We ran DFT (r2SCAN) on Bi<sub>2</sub>PrO<sub>4</sub>I [P4/mmm] and found that its volume is 19 Å^3/atom. As measured, it has a volume of 18.94 Å³/atom (diffraction).